Computed values

When Ba2AuP in Fm-3m is calculated with r2SCAN and r2SCAN+rVV10, the high-frequency dielectric constant is 14.9, the ionic part of the relative permittivity is 16.6, the refractive index (RI) is 3.86, the double refraction is 0.000, the normal-incidence reflectance below the band gap is 0.347 and the electronic polarizability αe is 23.5 Å³ per formula unit.

When KLiMn2Si4O12 in C2/m is calculated with r2SCAN+U and HSE06, the high-frequency dielectric constant is 2.83, the ionic part of the relative permittivity is 4.60, the refractive index (RI) is 1.68, the double refraction is 0.151, the normal-incidence reflectance below the band gap is 0.065 and the electronic polarizability αe is 21.4 Å³ per formula unit. Experiment gives it a refractive index of 1.687 (norrishite 1M, single crystal, at 589 nm, middle principal value).

We ran hybrid DFT (HSE06) on Ba6AsP3 in R3 and found that its high-frequency dielectric constant is 6.25, its refractive index (RI) is 2.50, its double refraction is 0.135, its normal-incidence reflectance below the band gap is 0.184 and its electronic polarizability αe is 62.9 Å³ per formula unit.

When LiIO3 in No. 33 is calculated with DFT (r2SCAN), the high-frequency dielectric constant is 3.17, the ionic part of the relative permittivity is 3.30, the refractive index (RI) is 1.78, the double refraction is 0.132, the normal-incidence reflectance below the band gap is 0.079 and the electronic polarizability αe is 7.14 Å³ per formula unit. Experimentally, LiIO3 (P63) has an electronic permittivity of 3.06 (along c, measured optical dielectric tensor). Experimentally, LiIO3 (hexagonal, P63) has a refractive index of 1.883 (at 633 nm). Experimentally, LiIO3 (α, P63) has a size of the birefringence of 0.1406 (single crystal, at 1060 nm).

When ThSm2S5 in No. 62 is calculated with hybrid DFT (HSE06), the high-frequency dielectric constant is 7.00, the refractive index (RI) is 2.65, the double refraction is 0.029, the normal-incidence reflectance below the band gap is 0.204 and the electronic polarizability αe is 29.4 Å³ per formula unit.

We ran hybrid DFT (HSE06) on VAg5O4F2 in No. 38 and found that its high-frequency dielectric constant is 4.39, its refractive index (RI) is 2.10, its double refraction is 0.090, its normal-incidence reflectance below the band gap is 0.125 and its electronic polarizability αe is 21.8 Å³ per formula unit.

We ran hybrid DFT (HSE06) on LuInO3 in P63cm and found that its high-frequency dielectric constant is 3.86, its refractive index (RI) is 1.97, its double refraction is 0.037, its normal-incidence reflectance below the band gap is 0.106 and its electronic polarizability αe is 7.89 Å³ per formula unit.

When SrCd2As2 in P-3m1 is calculated with hybrid DFT (HSE06), the high-frequency dielectric constant is 10.6, the refractive index (RI) is 3.26, the double refraction is 0.158, the normal-incidence reflectance below the band gap is 0.282 and the electronic polarizability αe is 23.2 Å³ per formula unit.

When alpha-V2Sr2O7 in No. 2 is calculated with DFT (r2SCAN), the high-frequency dielectric constant is 3.42, the ionic part of the relative permittivity is 7.12, the refractive index (RI) is 1.85, the double refraction is 0.051, the normal-incidence reflectance below the band gap is 0.089 and the electronic polarizability αe is 17.1 Å³ per formula unit.

When ErVO4 in I41/amd is calculated with DFT (r2SCAN), the high-frequency dielectric constant is 4.01, the ionic part of the relative permittivity is 7.14, the refractive index (RI) is 2.00, the double refraction is 0.188, the normal-incidence reflectance below the band gap is 0.111 and the electronic polarizability αe is 9.28 Å³ per formula unit.

When MoW2S6 in No. 156 is calculated with r2SCAN and r2SCAN+rVV10, the high-frequency dielectric constant is 10.5, the ionic part of the relative permittivity is 0.04, the refractive index (RI) is 3.24, the double refraction is 1.439, the normal-incidence reflectance below the band gap is 0.279 and the electronic polarizability αe is 30.5 Å³ per formula unit.

We ran hybrid DFT (HSE06) on VMgO2 in No. 227 and found that its high-frequency dielectric constant is 4.05, its refractive index (RI) is 2.01, its double refraction is 0.000, its normal-incidence reflectance below the band gap is 0.113 and its electronic polarizability αe is 4.66 Å³ per formula unit.

When NaZn(CO3)(OH) in No. 7 is calculated with hybrid DFT (HSE06), the high-frequency dielectric constant is 2.49, the refractive index (RI) is 1.58, the double refraction is 0.104, the normal-incidence reflectance below the band gap is 0.050 and the electronic polarizability αe is 6.65 Å³ per formula unit.

When Al2InN3 in No. 36 is calculated with hybrid DFT (HSE06), the high-frequency dielectric constant is 4.88, the refractive index (RI) is 2.21, the double refraction is 0.044, the normal-incidence reflectance below the band gap is 0.142 and the electronic polarizability αe is 9.59 Å³ per formula unit.

We ran RPBE on RbCoF3 in Pm-3m and found that its high-frequency dielectric constant is 2.89. In the lab, it shows an electronic permittivity of 2.18 (infrared reflectivity fit).

When VPdO4 in No. 109 is calculated with r2SCAN+U and HSE06, the high-frequency dielectric constant is 9.54, the ionic part of the relative permittivity is 21.4, the refractive index (RI) is 3.09, the double refraction is 0.238, the normal-incidence reflectance below the band gap is 0.261 and the electronic polarizability αe is 10.8 Å³ per formula unit.